Simulation summary

wurtzite gallium mononitride (P63mc, No. 186) by HSE06 with spin-orbit coupling -> Eg (HSE06+SOC) 3.24 eV, HSE06 spin splitting at the valence band maximum 0.000 meV, HSE06 linear spin-splitting constant α_VBM 0.00 eV Å, Rashba contribution to the spin texture at the valence band edge (HSE06) 0.00 %, conduction-band-edge spin splitting calculated with HSE06 0.000 meV, linear spin-splitting coefficient at the conduction band minimum (HSE06) 0.01 eV Å [measured: band gap = 3.34 eV]